Calculated properties

crystal & space group & case & expt. & theory & Sommerfeld constant [mJ/(mol K²)] \\
\hline
iron cobalt boride FeCoB & Ima2 & - & - & PBEsol+DMFT & 37.89 \\
NbCo₂ intermetallic & Fd3̄m & - & Sommerfeld coefficient = 18.9 mJ/(mol K²) (MgCu2 type) & PBEsol+DMFT & 13.050 \\
antiperovskite Co3MgC & Pm-3m & - & - & PBEsol+DMFT & 21.385 \\
hafnium titanium tantalum nitride HfTiTaN₃ & I4mm & - & - & PBEsol+DMFT & 4.950 \\
Hf₂ZrTa₃Mn₆ intermetallic & Cmmm & - & - & PBEsol+DMFT & 34.58 \\
V5Ge3 & P63/mcm & +1.5% biaxial strain in the (0001) plane & - & PBEsol+DMFT & 29.288 \\
cobalt gallium germanide Co₃Ga₂Ge₂ & C2/m & - & - & PBEsol+DMFT & 9.135 \\
PdCoO₂ delafossite & - & sheared by +3.6% between the [112̄0] and [0001] axes & unstrained PdCoO2 (R-3m): Sommerfeld coefficient = 1.28 mJ/(mol K²) & PBEsol+DMFT & 1.412 \\
Ti₄IrCo intermetallic & P4/mmm & sheared by +3.6% between the [100] and [001] axes & - & PBEsol+DMFT & 10.650 \\
TiPt₄Al intermetallic & Cmmm & +3% (001) biaxial strain & - & PBEsol+DMFT & 6.462 \\
YZrNi2Al & Imm2 & - & - & PBEsol+DMFT & 16.335 \\
RhPt3 & Pm-3m & - & - & PBEsol+DMFT & 20.652 \\
iron nickel telluride Fe₂NiTe₃ & R3̄c & - & - & PBEsol+DMFT & 18.846 \\
Cd4CoCu3 & P4/mmm & - & - & PBEsol+DMFT & 23.224 \\
Rh₅Ag₃ intermetallic & Pmm2 & - & - & PBEsol+DMFT & 36.776 \\
MoIr₂CuAl₄ intermetallic & P4mm & - & - & PBEsol+DMFT & 13.328 \\